Computed values

| Compound | Space group | measured | Theory | Result |
|---|---|---|---|---|
| YAgCr2O8 | I-4m2 | - | r2SCAN meta-GGA | highest vibration at Γ, without the longitudinal shift 936 cm⁻¹; share of the strongest infrared line in the strength of all 48 %; strength of the strongest infrared line 4012 km/mol per formula unit; strength per volume of all the infrared lines 52.60 km/mol per Å³; frequency of the strongest infrared line 871 cm⁻¹ |
| Cu3Co2GaO6 | P63/mcm | - | r2SCAN+U | highest vibration at Γ, without the longitudinal shift 755 cm⁻¹; share of the strongest infrared line in the strength of all 51 %; strength of the strongest infrared line 2365 km/mol per formula unit; strength per volume of all the infrared lines 37.84 km/mol per Å³; frequency of the strongest infrared line 573 cm⁻¹ |
| dirubidium peroxide | Immm | highest zone-centre phonon = 782 cm⁻¹ (powder, Raman) | r2SCAN meta-GGA | highest vibration at Γ, without the longitudinal shift 828 cm⁻¹; strongest Raman line between 120 and 400 cm⁻¹ 275 cm⁻¹; scattering efficiency of the strongest Raman line between 120 and 400 cm⁻¹ 30.2 10⁻⁹ per cm and steradian; share of the strongest Raman line between 120 and 400 cm⁻¹ in the spectrum's area 19 %; scattering efficiency of all the Raman lines between 120 and 400 cm⁻¹, longitudinal ones aside 43.6 10⁻⁹ per cm and steradian |